Calculated properties

Formula & Space group & System & Functional & Remark & Result & measured \\
\hline
InLiK$_2$P$_2$ & Ibam & - & r2SCAN+rVV10 & - & hole mass (along a) 0.57 m_e; hole mass (along c) 0.76 m_e; hole mass (along b) 14 m_e & - \\
Ga$_2$Y$_4$O$_9$ & P2$_1$/c & oxygen-site vacancy (VO), reduced coordinates (0.32, 0.73, 0.39), position 4e & HSE06 & further charges may be stable & transition level above valence band (+2/0) 3.02 eV; transition level below conduction band (+2/0) 2.32 eV & - \\
Zr$_8$CO$_3$ & C2/m & - & r²SCAN & - & shear modulus 88.7 GPa; Young's modulus 225 GPa; Poisson ratio 0.27; density 6.67 g/cm³; hydrostatic bulk modulus 161 GPa; universal anisotropy index 0.88 & - \\
Cs3Na3CdBr8 & R-3m & - & r2SCAN+rVV10 & - & nearest neighbours (Cd–Br) 2.82 Å; nearest neighbours (Na–Br) 2.97 Å; nearest neighbours (Cs–Br) 3.53 Å & - \\
Sr2YRh4Sb3 & P-4m2 & - & r²SCAN & - & colour CIELAB (L*) 72; colour CIELAB (a*) 4; colour CIELAB (b*) 0.00; colour CIELAB (C*) 4 & - \\
CaSnSi4O10 & P4/ncc & - & r²SCAN & - & energy above hull 56 meV/atom; cohesive energy 6.12 eV/atom; density 3.28 g/cm³; formation energy with spin-orbit coupling -2.841 eV/atom & - \\
MgZn2In2O6 & R3m & - & PBEsol & - & volume 12.7 Å³/atom & - \\
NiB & P6$_3$/mmc & - & PBEsol & - & resistivity at 300 K 16.1 μΩ cm & NiB (Cmcm): resistivity 50 μΩ cm (295 K) \\
Co$_5$ScP$_3$ & Pnma & - & r²SCAN & - & shear modulus 121 GPa; Young's modulus 305 GPa; Poisson ratio 0.26; density 6.95 g/cm³; hydrostatic bulk modulus 214 GPa; universal anisotropy index 0.04 & - \\
Bi$_2$CdIr$_2$La & P$\bar{4}$m2 & - & PBEsol & - & magnetic moment 0.00 μB/atom & - \\
Ba$_2$MnO$_6$H$_6$ & P2$_1$/c & - & the RPA on the volume (on r2SCAN's orbitals) & - & volume by the RPA 10.99 Å³ per atom & volume 11.10 Å³/atom (298 K, diffraction) \\
Al$_{20}$V$_2$Sc & Fd$\bar{3}$m & dilute Si dopant & r²SCAN & it replaces Al; with a chemical potential of 0.0 eV for the replaced atom & heat of solution from its element 0.48 eV & - \\
CuNb$_6$P$_2$ & P$\bar{6}$2m & - & TM & - & calculated band gap 0.00 eV & - \\
InAlVF6 & P312 & - & r2SCAN+U and HSE06 & signs depend on the cell's orientation & piezoelectric strain coefficient (d14) 0.7 pC/N; piezoelectric strain coefficient (d22) -3.6 pC/N & - \\
In$_3$AsS$_3$ & Cm & - & r2SCAN and r2SCAN+rVV10 & - & largest Pockels coefficient 7.06 pm/V; largest n3r 123 pm/V; largest n3r over the permittivity along the field 7.00 pm/V & - \\
Ca$_3$SeO$_6$ & R$\bar{3}$ & electron transport & HSE06 with spin–orbit coupling & - & highest power factor over relaxation time (300 K) 3.5 ×10¹⁰ W/(m K² s); highest power factor over relaxation time (600 K) 9.6 ×10¹⁰ W/(m K² s); highest power factor over relaxation time (900 K) 16 ×10¹⁰ W/(m K² s) & - \\
SiS$_2$(110) with a MgBr$_2$(0001) overlayer & - & - & r2SCAN+rVV10 & - & work of separation 0.122 J/m²; shortest distance across 3.39 Å; interface dipole -0.0386 eV & - \\
CuFe$_2$Zr & R$\bar{3}$m & - & r²SCAN & - & density 7.78 g/cm³; energy above competing phases 126 meV/atom; cohesive energy 4.77 eV/atom; states at Fermi level 0.62 per eV per atom & - \\
C5H8N2S & Cmcm & - & r2SCAN+rVV10 & - & electron mass (along b) 1.6 m_e; electron mass (along a) 1.7 m_e; electron mass (along c) 1.7 m_e & - \\
Sn$_3$NaK$_3$Se$_8$ & P4/nbm & - & r2SCAN+rVV10 & - & electron mass (in the ab plane) 0.64 m_e; electron mass (along c) 0.32 m_e & - \\
RuNiCoNb & Pmmm & - & r²SCAN & - & log moment slope with log volume 1.68; hydrostatic bulk modulus 222 GPa & - \\
GaPd$_2$SrAs & P4/nmm & - & r²SCAN & - & mean Bader basin volume (Sr) 18.1 Å³; mean Bader basin volume (Pd) 21.2 Å³; mean Bader basin volume (Ga) 17.2 Å³; mean Bader basin volume (As) 21.1 Å³ & - \\
VNaK$_2$F$_6$ & R$\bar{3}$m & - & HSE06 & - & calculated least direct gap 3.69 eV & - \\
Pu$_2$ScTl$_3$S$_6$ & C2/m & - & r2SCAN+rVV10 & - & volume 25.6 Å³/atom & - \\